Crystal  Space group  Case  Method  Remark  E$_{f}$ [eV atom⁻¹]  experiment
LuBiO$_{4}$  P2/c  -  SevenNet-l3i5 (machine-learned potential)  doubtful  -2.03  -
hexagonal Na$_{3}$Sb  P6$_{3}$/mmc  -  DFT-r2SCAN  -  -0.58  formation enthalpy = -200 kJ/mol (298 K, thermochemical tables)
Y$_{2}$HfScZn$_{12}$  P$\bar{6}$m2  -  DFT-r2SCAN  -  -0.30  -
VPt$_{2}$S$_{2}$Se$_{4}$  P$\bar{3}$m1  ferromagnetic configuration  DFT (LDA)  doubtful: it includes the strain energy of another functional's geometry  -0.51  -